First-principles data

Q: What does r2SCAN+rVV10 give for monoclinic C₁₀H₈Br₄N₂Pt (space group Pc)?
A: The hole mass (along c) is 1.7 m_e and the hole mass (along b) is 5.2 m_e.

Task: estimate the r2SCAN+rVV10 result for Co(0001) on ZrO2(001) (tetragonal zirconia structure).
Answer: spacing 1.60 Å

Q: What does r2SCAN meta-GGA give for TaTc on top of Al₂O₃ (remark: a learned potential made the glass)?
A: The work function of the parted electrode is 4.13 eV and the unrelaxed work of separation is 2.68 J/m².

Q: What does r2SCAN meta-GGA give for BaSr2Cu (space group Pnna)?
A: The states at the Fermi level per eV per atom of its element (Ba 5d) is 1.22, the states at the Fermi level per eV per atom of its element (Sr 4d) is 0.74 and the states at the Fermi level per eV per atom of its element (Cu 3d) is 0.033.

Task: estimate the r2SCAN+rVV10 with HSE06 band edges result for Si on the Ga site in zinc-blende GaSb (space group F-43m) (at the allowed chemical potentials that minimize its formation energy) (remark: further charges may be stable).
Answer: formation energy with Fermi level at valence band top (charge +1) 0.40 eV, formation energy with Fermi level at valence band top (charge 0) 1.27 eV and formation energy with Fermi level at valence band top (charge -1) 2.46 eV

Task: estimate the r2SCAN+rVV10 result for Se on the Te site (site 4 of 6) in monoclinic Ge₃Bi₂Te₆ (space group Cm) (substitution level 1/18).
Answer: substitution energy -0.34 eV

Q: What does r2SCAN meta-GGA give for monoclinic ZnGa₄Al (space group C2/c)?
A: The states at the Fermi level per eV per atom of its element (Zn 3d) is 0.012, the states at the Fermi level per eV per atom of its element (Ga 4s) is 0.093, the states at the Fermi level per eV per atom of its element (Ga 4p) is 0.33 and the states at the Fermi level per eV per atom of its element (Al 3p) is 0.24.

Task: estimate the Boltzmann transport with scattering in proportion to the density of states (r2SCAN's bands fitted to HSE06's, with spin-orbit coupling) result for rhombohedral ThZr₆Ni₇In₃PbBi₃ (space group R3) (temperature: 900, bands: hse06).
Answer: Seebeck coefficient without doping at 900 K, with scattering in proportion to the density of states -260 μV/K

Q: What does r2SCAN+rVV10 give for triclinic Cu₂Ge₂Te₃ (space group P1)?
A: The volume is 25.9 Å³ per atom.

Task: estimate the DFT (PBEsol) result for monoclinic NiAgSn₂ (space group P2₁/m) (at the lattice parameters of NiCuSn₂).
Answer: mean distance to the nearest neighbour 2.577 Å and mean distance from the Ag site to its 9 nearest neighbours 2.723 Å

Task: estimate the DFT (PBEsol) result for In4AsP3 (space group Cm) (on the lattice of In4SbP3).
Answer: lowest optical phonon at the zone centre (negative if imaginary) 49.36 cm⁻¹

Task: estimate the HSE06 hybrid DFT result for trigonal TbFe₃(BO₃)₄ (space group P3₁21) (remark: 4f moments left out).
Answer: sizes of the largest moments within atomic spheres (Fe) 4.08 μB
As measured, it has an ordered moment of 4.4 μB (for Fe, roughly, at 2 K, by neutron diffraction, on a powder).

Task: estimate the r2SCAN meta-GGA result for orthorhombic Sc₆SiS₄ (space group Cmcm).
Answer: shear modulus 48 GPa and Young's modulus 123 GPa

Q: What does r2SCAN meta-GGA give for monoclinic Ti₃O₃N₂ (space group Cm)?
A: The mean phonon frequency (Ti) is 294 cm-1, the mean phonon frequency (O) is 431 cm-1 and the mean phonon frequency (N) is 543 cm-1.

Q: What does r2SCAN meta-GGA give for tetragonal WPt₂Zn (space group P4/mmm)?
A: The unscreened plasma energy of free electrons is 5.96 eV, the least unscreened plasma energy over polarisations is 5.22 eV, the plasmonic quality −ε1/ε2 at 633 nm is 0.26, the sunlight absorbed by an opaque piece is 37 %, the daylight through a 10 nm film is 23 % and the width of hyperbolic range is 0.00 eV.

Q: What does r2SCAN+rVV10 with HSE06 band edges give for Al on Mg's site in MgCdSe2 (space group P-4m2) (in the growth that favours it most) (remark: further charges may be stable)?
A: The formation energy with Fermi level in mid gap is -0.48 eV.

Q: What does r2SCAN+rVV10 give for Bi8S3 (space group R-3m)?
A: The volume is 30.8 Å³ per atom.

Task: estimate the r2SCAN+rVV10 result for ZnIn2Se3S (space group P1).
Answer: bulk modulus 39 GPa

Task: estimate the HSE12 result for rhombohedral GaAl₂BP₄ (space group R3m).
Answer: theoretical band gap 2.00 eV

Q: What does r2SCAN meta-GGA give for orthorhombic YAl (space group Pbcm)?
A: The mean Bader charge (Y) is 1.35 e and the mean Bader charge (Al) is -1.35 e.

Q: What does r2SCAN with HSE06 band edges give for a F-site vacancy in monoclinic BaTi₂F₁₀ (space group C2/c) (crystallographic site 8f, atomic coordinates (0.08, 0.36, 0.55)) (remark: further charges may be stable; Its formation energy is below zero at every Fermi level, so either the crystal takes up this defect in bulk, or a competing phase that would limit it isn't listed)?
A: The unpaired electrons (charge +1) is 0.00 and the unpaired electrons (charge 0) is 1.

Task: estimate the HSE06 hybrid DFT result for Cl on the O site in wurtzite BeO (space group P6₃mc) (remark: further charges may be stable).
Answer: transition level above valence band (+1/-1) 8.32 eV and transition level below conduction band (+1/-1) 1.25 eV

Task: estimate the r2SCAN+rVV10 result for CrVSe4 (space group P-6m2).
Answer: site moments (V) 1.04 μB

Q: What does DFT (PBEsol) give for a neutral P-on-Pt antisite defect in tetragonal BaPt₂P₂ (space group I4/mmm) (25-atom cell, μi = μi(pure element))?
A: The formation energy is 0.30 eV.